Ru4V5Nb (P4/mmm) was studied in r²SCAN, where its E_above_hull equals 86 meV atom⁻¹, its cohesive energy (E_coh) equals 5.77 eV/atom, its density of states at the Fermi level equals 0.86 per eV per atom, its γ_band equals 20.2 mJ/(mol K²) and its volumetric mass density equals 9.01 g/cc.
Ta3LaO9 (Pnma) was studied in r²SCAN, where its constant-volume heat capacity at 50 K equals 40 J/(mol K), its constant-volume heat capacity at 100 K equals 104 J/(mol K), its constant-volume heat capacity at 200 K equals 196 J/(mol K), its constant-volume heat capacity at 298 K equals 246 J/(mol K), its constant-volume heat capacity at 600 K equals 299 J/(mol K) and its constant-volume heat capacity at 1000 K equals 315 J/(mol K).
PdCoP (P4/nmm) was studied in r²SCAN, where its S_vib at 50 K equals 7.5 J/(mol K), its S_vib at 100 K equals 25.2 J/(mol K), its S_vib at 200 K equals 58.2 J/(mol K), its S_vib at 298 K equals 83.1 J/(mol K), its S_vib at 600 K equals 132.0 J/(mol K) and its S_vib at 1000 K equals 169.5 J/(mol K).
When FeS2 (Pa-3) at ambient pressure is measured, the linear thermal expansion coefficient is 12.5 10⁻⁶/K (powder, 298 to 773 K, neutron diffraction) and the Grüneisen parameter is 1.47 (298 K, from measured expansion, compressibility, heat capacity). When FeS2 (marcasite, Pnnm) at ambient pressure is measured, the heat capacity is 62 J/(mol K) and the standard entropy is 53.9 J/(mol K) (298 K). Within GGA-PBEsol, marcasite FeS2 (Pnnm) (at 4 GPa) is found to have a lowest ω_opt(Γ) (< 0 if imaginary) of 212.8 cm⁻¹, a coefficient of linear expansion at room temperature averaged over the three principal axes of 6.316 10⁻⁶/K, a Grüneisen constant γ at room temperature of 1.409, a C_P(T = 300 K) of 59.97 J/(mol K) and a 298.15 K entropy of 48.72 J/(mol K).
AlCuCOCl4 (P-1) was studied in r²SCAN+rVV10, where its S_vib at 50 K equals 44.0 J/(mol K), its S_vib at 100 K equals 104.8 J/(mol K), its S_vib at 200 K equals 196.8 J/(mol K), its S_vib at 298 K equals 261.6 J/(mol K), its S_vib at 600 K equals 387.2 J/(mol K) and its S_vib at 1000 K equals 484.0 J/(mol K).
Within r²SCAN, BiSrF7 (P2_1/m) is found to have a constant-volume heat capacity at 50 K of 48.6 J/(mol K), a constant-volume heat capacity at 100 K of 101.7 J/(mol K), a constant-volume heat capacity at 200 K of 164.7 J/(mol K), a constant-volume heat capacity at 298 K of 191.7 J/(mol K), a constant-volume heat capacity at 600 K of 215.1 J/(mol K) and a constant-volume heat capacity at 1000 K of 221.4 J/(mol K).
Within PBEsol+DMFT, VWO4 (I4_1md) is found to have an electronic specific heat coefficient C_el/T of 9.888 mJ/(mol K²).
Within PBEsol+DMFT, Pd12NbZrSb2 (I4/mmm) is found to have an electronic specific heat coefficient C_el/T of 18.16 mJ/(mol K²).